CaZrPt (P4/nmm); r²SCAN; N(EF): 0.74 per eV per atom
Sc₄Ti₃O₁₂ (No. 1), holes; r2SCAN + SOC; absolute Seebeck coefficient S(T = 300 K) at doping level N = 1e+18 cm⁻³: 711 uV/K; absolute Seebeck coefficient S(T = 300 K) at doping level N = 1e+19 cm⁻³: 513 uV/K; absolute Seebeck coefficient S(T = 300 K) at doping level N = 1e+20 cm⁻³: 322 uV/K; absolute Seebeck coefficient S(T = 300 K) at doping level N = 1e+21 cm⁻³: 153 uV/K
L12 LaSn3 (Pm-3m); r2SCAN+rVV10; bulk elastic modulus: 62 GPa; vs measured: bulk modulus = 51.5 GPa (295 K, from elastic constants of the neutron phonon dispersion)
Sc₂HfAl₉ (No. 123); r²SCAN; intrinsic resistivity at 300 K: 9 micro-ohm cm
CoRh₆Pt (No. 123); GGA-PBEsol; density of states N(E) averaged over approximately EF ± 0.4 eV: 1.424 states/eV per atom; largest atomic spin magnetic moment: 1.686 μB
Hf₂TiS₃Se₃ (No. 146); r2SCAN+rVV10+SOC; calculated energy band gap: 0.4 eV
half-Heusler NbFeSb; vdW-DF3-opt2; calculated energy band gap: 0.6 eV; vs measured: band gap = 0.41 eV (room-temperature FTIR reflectance)
Ca₃Nb₂O₈ (No. 166); optB88-vdW (remark: doubtful); direction-averaged hole mass mh (harmonic mean): 1.883 m_0